Formula & Space group & experimental value & Method & Remark & Ratio of bulk to shear moduli (K/G) & Longitudinal sound velocity vL [km s⁻¹] & Shear-wave speed cs [km s⁻¹] & Mean sound speed [km s⁻¹] & TD [K] & Minimum lattice thermal conductivity [W m-1 K-1] \\
\hline
La1 Rh1 Sb1 & Pnma, #62 & Debye temperature = 252 K (orthorhombic TiNiSi-type, calorimetric, heat capacity) & r2SCAN & metallic, and in good metals electrons carry most of the heat & 2.59 & 4.17 & 2.11 & 2.36 & 246 & 0.57 \\